| crystal | space group | system | method | result | measured |
|---|---|---|---|---|---|
| Co1 Mo1 Ti2 | No. 123 | - | PBEsol+DMFT | electronic heat capacity coefficient γ 12.504 mJ/(mol K²) | - |
| Be5 Fe1 | No. 216 | under uniaxial strain of -1.5% in the [001] direction | PBEsol+DMFT | electronic heat capacity coefficient γ 25.566 mJ/(mol K²) | - |
| Al1 Au1 Nb1 | No. 187 | constrained to the HfAuAl lattice | PBEsol+DMFT | electronic heat capacity coefficient γ 5.796 mJ/(mol K²) | - |
| Cu1 Hf3 Ru2 | No. 123 | - | r²SCAN | energy above hull 34 meV/atom; cohesive energy 6.53 eV/atom; states at Fermi level 0.48 per eV per atom; unenhanced Sommerfeld coefficient 6.72 mJ/(mol K²); density 13.17 g/cm³; formation energy with spin-orbit coupling -0.609 eV/atom | - |
| As2 Cu1 K1 Mn1 | No. 119 | - | r²SCAN | energy above hull 8 meV/atom; cohesive energy 3.20 eV/atom; states at Fermi level 0.32 per eV per atom; unenhanced Sommerfeld coefficient 3.75 mJ/(mol K²); density 4.63 g/cm³ | - |
| Sc1 Se3 Y1 | No. 146 | - | r2SCAN+rVV10 | isochoric heat capacity (50 K) 40.5 J/(mol K); isochoric heat capacity (100 K) 84.5 J/(mol K); isochoric heat capacity (200 K) 112.0 J/(mol K); isochoric heat capacity (298 K) 118.5 J/(mol K); isochoric heat capacity (600 K) 123.0 J/(mol K); isochoric heat capacity (1000 K) 124.0 J/(mol K) | - |
| Pt4 Rh4 W1 | No. 139 | - | r²SCAN | energy above hull 5 meV/atom; cohesive energy 6.04 eV/atom; states at Fermi level 0.92 per eV per atom; unenhanced Sommerfeld coefficient 19.44 mJ/(mol K²); density 17.45 g/cm³; formation energy with spin-orbit coupling -0.198 eV/atom | - |
| O1 Zn1 | - | - | r²SCAN | volume at 300 K 11.90 Å³/atom; density at 300 K 5.68 g/cm³; static bulk modulus 150 GPa; bulk modulus at 0 K 146 GPa; bulk modulus at 300 K 146 GPa; heat capacity at constant pressure at 300 K 40.2 J/(mol K) | volume = 11.90 Å³/atom (298 K, diffraction), density = 5.7 g/cm³ (zincite), bulk modulus = 142.6 GPa (wurtzite), heat capacity = 40.2 J/(mol K) (hexagonal, single crystal) |